When a neutral tantalum antisite on the tungsten site (Ta_W) in Ta3W2N5 (P-6m2) (40-atom supercell) is calculated with r²SCAN, the N(E) within ~0.4 eV of EF is 0.324 states/eV per atom.

We ran WC on Mg2Ni10As3P (C2) (biaxial ε∥ = -1.5%, (010) plane) and found that its N(E) within ~0.4 eV of EF is 0.622 states/eV per atom.

When molybdenum incorporated on the niobium sublattice (Mo_Nb) in Nb2WCo9 (P4/mmm) (1 of 8 replaced) is calculated with HSE, the N(E) within ~0.4 eV of EF is 0.483 states/eV per atom.

We ran HSE on a neutral niobium vacancy defect (Vac_Nb) (site 4 of 5) in Nb11W (Immm) (36-atom supercell) and found that its N(E) within ~0.4 eV of EF is 1.044 states/eV per atom.

We ran vdW-DF2 on bismuth incorporated on the polonium sublattice (Bi_Po) in YPo (Fm-3m) (12.5% Bi doping) and found that its N(E) within ~0.4 eV of EF is 0.654 states/eV per atom.

We ran GGA-PBEsol on Ni5PdC2 (C2) and found that its N(E) within ~0.4 eV of EF is 0.588 states/eV per atom and its energy relative to the composition-weighted average of Ni3C and Pd3C in their R-3c forms is 30.47 meV per atom.

When LaIr2B2N (Fmmm) is calculated with DFT-LDA, the N(E) within ~0.4 eV of EF is 0.195 states/eV per atom.

When La2PdCu3Al4 (P-4m2) is calculated with r²SCAN, the N(E) within ~0.4 eV of EF is 0.615 states/eV per atom.

When Pt substituting for Co in Zr2Co3Al (P63/mmc) (16.7% Pt) is calculated with optB88-vdW (remark: doubtful: the average over energy may be far from the value at the Fermi level itself, and can even change the other way), the N(E) within ~0.4 eV of EF is 0.957 states/eV per atom.

When CoPt2Ni (P-1) is calculated with DFT-LDA, the N(E) within ~0.4 eV of EF is 1.331 states/eV per atom, the spin polarisation near the Fermi level is -56.08 % and the largest single-site spin moment (m_max) is 1.804 μ_B.

When Ti8SiC3 (R-3m) is calculated with r²SCAN, the N(E) within ~0.4 eV of EF is 0.656 states/eV per atom.

We ran GGA-PBEsol on Cl substituting for C in Lu3TlC (Pm-3m) (1 in 8) and found that its N(E) within ~0.4 eV of EF is 0.275 states/eV per atom.

When Sc2BiS (R-3m) is calculated with DFT-LDA, the N(E) within ~0.4 eV of EF is 0.538 states/eV per atom.

When PdGeTe (P213) is calculated with optB86b-vdW, the N(E) within ~0.4 eV of EF is 0.344 states/eV per atom.

We ran optB88-vdW on MnIrZn4 (C2/m) and found that its N(E) within ~0.4 eV of EF is 0.383 states/eV per atom and its largest single-site spin moment (m_max) is 3.353 μ_B.

When a neutral yttrium vacancy defect (Vac_Y) in YFeB (P4/nmm) (24-atom supercell) is calculated with HISS, the N(E) within ~0.4 eV of EF is 0.388 states/eV per atom, the spin polarisation near the Fermi level is -0.60 %, the net spin magnetic moment per cell is 13.46 μ_B and the largest single-site spin moment (m_max) is 2.160 μ_B.

We ran HSE on Sr2Rh4Sn3Sb (P-4m2) and found that its N(E) within ~0.4 eV of EF is 0.419 states/eV per atom.

Measurements on SrRuO3 (Pnma) find an ordered moment of 1.4 μB (for Ru, neutron powder diffraction). We ran vdW-DF-cx on SRO (Pnma) and found that its N(E) within ~0.4 eV of EF is 0.544 states/eV per atom, its spin polarisation near the Fermi level is -15.90 % and its largest single-site spin moment (m_max) is 1.270 μ_B.

We ran r²SCAN on ordered Ti0.5Hf0.5Mn2 (P-3m1) and found that its N(E) within ~0.4 eV of EF is 1.191 states/eV per atom.

We ran SOGGA on LuSc3Ge4 (Cm) and found that its N(E) within ~0.4 eV of EF is 0.487 states/eV per atom and its energy relative to the composition-weighted average of ScGe and LuGe in their Cmcm forms is 7.190 meV per atom.

When a neutral Zr vacancy (next to 3 C and 3 N) in Zr3NbC2N2 (P-6m2) (32-atom cell) is calculated with r²SCAN, the N(E) within ~0.4 eV of EF is 0.282 states/eV per atom.

When Ta3TiVC5 (I4mm) is calculated with r2SCAN+SOC, the N(E) within ~0.4 eV of EF is 0.382 states/eV per atom.

We ran HSE on a neutral palladium vacancy defect (Vac_Pd) in BaSr3Pd (Pm-3m) (35-atom supercell) and found that its N(E) within ~0.4 eV of EF is 0.726 states/eV per atom.

When ordered TaTe1.5Se0.5 (P-3m1) is calculated with DFT-LDA, the N(E) within ~0.4 eV of EF is 0.544 states/eV per atom.

When IrCuAl2 (Cmme) is calculated with rMS-RPBEl, the N(E) within ~0.4 eV of EF is 0.086 states/eV per atom.

When a neutral magnesium vacancy defect (Vac_Mg) (next to 3 Hf, 3 Mg and 8 Pt) in Mg2HfPt3 (P-3m1) (36-atom supercell) is calculated with r²SCAN, the N(E) within ~0.4 eV of EF is 0.436 states/eV per atom.

We ran r²SCAN on In5GaN2P2As2 (P1) and found that its N(E) within ~0.4 eV of EF is 0.046 states/eV per atom, its frequency of the highest optical mode at Γ in the computed cell is 512.8 cm⁻¹ and its energy relative to the composition-weighted average of Ga3NPAs and In3NPAs in their Cm forms is 33.17 meV per atom.

When a neutral interstitial copper atom (Cu_i) in ScIn2S4 (Imma) (28-atom supercell) is calculated with r²SCAN, the N(E) within ~0.4 eV of EF is 0.271 states/eV per atom.

When Ta9Sn2Pb (C2/m) is calculated with vdW-DF-C09, the N(E) within ~0.4 eV of EF is 0.709 states/eV per atom.

When ZrTiTa4Mo6 (C2/m) is calculated with optPBE-vdW, the N(E) within ~0.4 eV of EF is 1.069 states/eV per atom.

We ran mTASK on a neutral Se vacancy (site 6 of 7) in W2Re2SSe7 (P1) (24-atom cell) and found that its N(E) within ~0.4 eV of EF is 0.278 states/eV per atom.

We ran MGGAC on BaFePtP2 (F222) and found that its N(E) within ~0.4 eV of EF is 0.548 states/eV per atom and its largest single-site spin moment (m_max) is 2.650 μ_B.